Compound  Space group  System  Theory  Remark  Result  measured
half-Heusler TiNiSb  -  -  r2SCAN  -  plasma frequency 2.30 eV; rms band velocity at the Fermi level 2.19 ×10⁵ m/s; product of resistivity and mean free path 21.8 ×10⁻¹⁶ Ω m²  -
scheelite-type TbCrO4  -  -  r2SCAN+U  -  modulus of elasticity in shear 62.8 GPa; modulus of elasticity 167 GPa; lateral contraction ratio ν 0.33; volumetric mass density 6.43 g/cm³; bulk modulus −V(∂P/∂V) 159 GPa; universal elastic anisotropy (AU) 0.57  -
tetragonal CsK2CdBr5  I4/mcm, #140  -  r2SCAN+rVV10  -  minimum cadmium–bromine bond distance d_min 2.59 Å; minimum potassium–bromine bond distance d_min 3.22 Å; minimum cesium–bromine bond distance d_min 3.78 Å  -
monoclinic RbHg2Br5  P2_1/m, #11  -  r2SCAN+rVV10  without LO-TO splitting  highest optical phonon frequency at Γ 247 cm-1  -
Ti2AlC  R3m  -  HSE12  -  theoretical E_gap 0.00 eV  Ti2AlC (MAX phase, P63/mmc): band gap 0 eV (a metal, no gap)
tetragonal Cs2PtF5  P4/mmm, #123  -  r2SCAN shifted to the HSE06 gap  -  theoretical onset energy in excess of the band gap Eg 0.03 eV; direct-transition absorption onset at α = 10 × 10⁴ cm⁻¹ 2.63 eV; direct optical absorption coefficient α at λ = 589 nm 0.00 per μm; theoretical maximum power conversion efficiency of a 0.5 μm thick solar cell from direct absorption 9.9 %  -
orthorhombic SmRhGe  Pnma, #62  -  r2SCAN  -  ρλ along the worst axis 25.5 ×10⁻¹⁶ Ω m²  -
tetragonal AgCdHgAlTe4  I-4, #82  -  LDA  -  cell volume per atom 30.8 Å³/atom  -
rhombohedral Ag2Al5  R-3m, #166  -  r2SCAN  -  bulk modulus 98 GPa  -
Sr2Zn3As2O2  I4/mmm  -  GW (G₀W₀@r2SCAN)  -  theoretical smallest valence-to-conduction band separation at the same k-point 1.77 eV; renormalisation factor Z at the valence-band maximum 0.78; Z_CBM 0.80; bandgap calculated with spin–orbit coupling (SOC) 1.62 eV; theoretical lowest direct energy gap with spin–orbit effects 1.68 eV  -
orthorhombic CaPd6Cu6  Immm, #71  -  r2SCAN  -  density of electronic states at εF 0.28 per eV per atom  -
I41md TaAs(101) on F-43m AlSb(110)  -  -  r2SCAN+rVV10 with HSE06 band edges  this method failed a lab check: a barrier's change between two metals on one substrate  n-SBH 0.660 eV; p-SBH 0.894 eV  -
orthorhombic Na2MgSiO4  Pna2_1, #33  -  HSE06  -  theoretical smallest valence-to-conduction band separation at the same k-point 5.67 eV; bandgap calculated with spin–orbit coupling (SOC) 5.65 eV  -
rutile HfO2  P4_2/mnm, #136  -  r2SCAN  -  ω_max(Γ) without LO-TO splitting 801 cm-1; Raman shift of the strongest line from 120 to 400 cm⁻¹ 127 cm-1; Raman efficiency of the most intense line between 120 and 400 cm⁻¹ 0.4 10⁻⁹ per cm and steradian; peak area of the strongest Raman mode in the 120–400 cm⁻¹ region normalized to the area of the entire spectrum 0.00 %; Raman efficiency summed over all non-longitudinal modes between 120 and 400 cm⁻¹ 0.4 10⁻⁹ per cm and steradian  HfO2 (P21/c): highest zone-centre phonon 773 cm⁻¹ (Raman scattering)
Ge4SiC5  R3m  at 2 GPa  r2SCAN+rVV10  -  unit-cell parameter a 3.009 Å; unit-cell edge length c 47.09 Å; volumetric mass density 5.109 g/cm³; average nearest-neighbour interatomic distance 1.876 Å; minimum distance from Si to its nearest neighbors 2.438 Å; longest Si bond length in the first coordination shell 2.438 Å  -
orthorhombic Cs2HgClBr3  Immm, #71  (100) surface plane, t_film = 5.4 Å  HISS+SOC  -  theoretical min. direct gap 3.976 eV  -
PbSn3O8  P2  carriers: both  HSE06  -  HSE06 electron effective mass along the lightest direction 0.19 m₀; HSE06 electron effective mass along the heaviest direction 0.21 m₀; assured electron density-of-states effective mass (HSE06) 0.20 m₀; n-type Fermi surface complexity factor Nv*K* from HSE06 1; assured Nv*K* for electrons (HSE06) 1; minimum direct CB1–CB2 splitting near the CBM (HSE06, up to 5 eV) 4.38 eV  -
L12 TiPt3  -  -  PBEsol  doubtful  density of electronic states g(E) within roughly 0.2 eV on either side of the Fermi level 0.443 states/eV per atom; average electron speed at the Fermi level 2.440 10⁵ m/s  -
cubic Hf2Ir6B  Fm-3m, #225  -  r2SCAN  -  Re εr at 633 nm wavelength 14; absorptive part ε2 of the complex permittivity for 633 nm light 18  -
cubic SrRhF6  Fm-3m, #225  -  r2SCAN  -  minimum rhodium–fluorine bond distance d_min 1.91 Å; minimum strontium–fluorine bond distance d_min 2.40 Å  -
HfMoSn3Se10  Cm  sheet, 2 layers  r2SCAN+rVV10+SOC  -  density of electronic states g(E) within roughly 0.2 eV on either side of the Fermi level 0.270 states/eV per atom  -
cubic Ca8N4S  F-43m, #216  -  r2SCAN  -  maximum phonon wavenumber 489 cm-1; first moment of the normalized phonon density of states 246 cm-1; Debye temperature from the mean lattice vibrational frequency 471 K; largest phonon DOS gap 0 cm-1; vibrational energy at 0 K 45.7 meV atom⁻¹; specific heat capacity at constant volume cV (T = 298 K) 0.696 J/g·K  -
trigonal AcRuTlH6  P3m1, #156  -  r2SCAN  -  in-plane (ab) electron effective mass 0.96 m₀; c-axis electron effective mass 1.2 m₀  -
monoclinic LiBaPrO3  P2_1/m, #11  -  r2SCAN  4f levels left out  theoretical smallest valence-to-conduction band separation at the same k-point 3.24 eV  -
Ti4GeC2Sb  P-6m2  -  r2SCAN  -  bulk modulus 155 GPa  -
Os2GaAl3  C2  (100) surface  r2SCAN  -  E_vac − EF 4.75 eV  -
orthorhombic BiInS3  Pnma, #62  sulfur interstitial  r2SCAN+rVV10 with HSE06 band edges  further charges may be stable  (4+/2+) thermodynamic transition level above the valence band edge 0.53 eV; (4+/2+) thermodynamic transition level below the conduction band edge 1.64 eV; (2+/0) thermodynamic transition level above the valence band edge 0.93 eV; (2+/0) thermodynamic transition level below the conduction band edge 1.24 eV  -
tetragonal Li2UNpN4  I-4m2, #119  -  r2SCAN  -  cell volume per atom 13.2 Å³/atom  -
BaFe2C2  I4/mmm  -  PET-OMat-S (machine-learned potential)  -  lowest zone-center optical phonon frequency (negative if imaginary) 85.69 cm-1  -
rhombohedral BeCd6S7  R3, #146  -  r2SCAN  -  θD^el 250.4 K  -
cubic ScRh2Bi  Fm-3m, #225  -  r2SCAN  -  R at λ = 450 nm 51 %; R at λ = 550 nm 44 %; R at λ = 633 nm 45 %; R at λ = 650 nm 46 %  -
tetragonal CsCl2F  P4/mmm, #123  -  r2SCAN+rVV10  -  energy separation between the two highest valence bands 0.00 eV  -